[r2SCANh] Cu3Ti2Ta2O12 (Pn-3): calculated min. direct gap = 2.79 eV, density ρ = 6.85 g cm⁻³, formation energy with respect to competing phases = 5 meV per atom
[DFT-HSE06] monoclinic Ba₂CuMgFe₂F₁₄ (C2/c, #15): calculated min. direct gap = 5.12 eV
[DFT-HSE06] orthorhombic TlCuHfS₃ (Cmcm, #63): calculated min. direct gap = 1.77 eV, calculated band gap with SOC = 1.74 eV, calculated lowest direct bandgap including spin-orbit interaction = 1.76 eV
[DFT-HSE06] monoclinic C₁₂H₁₁NO₃ (Pc, #7): calculated min. direct gap = 4.44 eV, calculated band gap with SOC = 4.15 eV
[DFT-r2SCAN] rhombohedral barium hexafluorohafnate (R3̄m, #166): calculated min. direct gap = 7.83 eV, calculated band gap with SOC = 7.82 eV
[GW (G₀W₀@r2SCAN)] cubic manganese chromite (Fd3̄m, #227): calculated min. direct gap = 3.62 eV, calculated band gap with SOC = 3.62 eV, separation of the spin-resolved valence band edges Ev↑ and Ev↓ = 0.22 eV, separation of the spin-resolved conduction band edges Ec↑ and Ec↓ = 0.00 eV, QP weight at the VBM = 0.71, quasiparticle weight at the conduction band minimum = 0.73; vs experiment: band gap 2.5 eV (single crystal, 10 K, optical conductivity onset from reflectivity)
[DFT-HSE06] SrCu(SeO3)2 (C2/c): calculated min. direct gap = 4.05 eV
[HSE06+D3] zincblende gallium phosphide: calculated min. direct gap = 3.03 eV; vs experiment: smallest direct gap 2.8 eV